DFT results

ScSiSe3 [R-3] was studied in HSE06+D3, where its lattice constant a equals 6.473 Å, its lattice constant c equals 20.57 Å, its density equals 4.138 g/cm³ and its mean distance to the nearest neighbour equals 2.364 Å. filled skutterudite CaFe4Sb12 was studied in revPBE, where its formation energy equals -0.12 eV per atom. CaScAu2Ga2 [P-3m1] was studied in GGA-PBEsol, where its density of states within about 0.2 eV of the Fermi level equals 0.401 states/eV per atom. Ag_Ba in BaAg2O2 [I4_1/amd, tetragonal] was studied in r2SCAN with HSE06 band edges (remark: further charges may be stable), where its transition level above valence band (-1/-3) equals 2.89 eV and its transition level below conduction band (-1/-3) equals 0.17 eV. Within r2SCAN+rVV10 with HSE06 band edges, V_Sn in orthorhombic SnSe [Pnma, orthorhombic] is found to have a transition level above valence band (0/-1) of 0.01 eV, a transition level above valence band (-1/-2) of 0.02 eV and a transition level below conduction band (-1/-2) of 1.02 eV. Fe3NiP4 [Pm] was studied in r²SCAN, where its elastic constant (C46) equals -4.9 GPa. NiIrGe2 [P2_1/m, monoclinic] was studied in DFT-LDA, where its density of states within about 0.2 eV of the Fermi level equals 0.352 states/eV per atom. Within r2SCAN+rVV10, Ca2InBi6 [C2/m, monoclinic] is found to have a reflectance (450 nm) of 62 %, a reflectance (550 nm) of 65 %, a reflectance (633 nm) of 66 % and a reflectance (650 nm) of 66 %. In2Ga3 [R-3m] was studied in r²SCAN, where its mean Bader basin volume (In) equals 24.7 Å³ and its mean Bader basin volume (Ga) equals 19.8 Å³. Within WC, L12 TiPd3 [Pm-3m, cubic] (biaxial ε∥ = -2%, (001) plane) is found to have a volume of 14.2 Å³ per atom. Experiment gives unstrained TiPd3 (Pm-3m) a volume of 13.94 Å³/atom (diffraction). O vacancy in Hf3GeO8 [I-42m] (site 8i at 0.21 0.21 0.41, in the growth that favours it most) was studied in r2SCAN with HSE06 band edges, where its formation energy with Fermi level in mid gap equals 1.49 eV. Co5Ni [P-62m, hexagonal] was studied in r²SCAN, where its volume equals 10.6 Å³ per atom.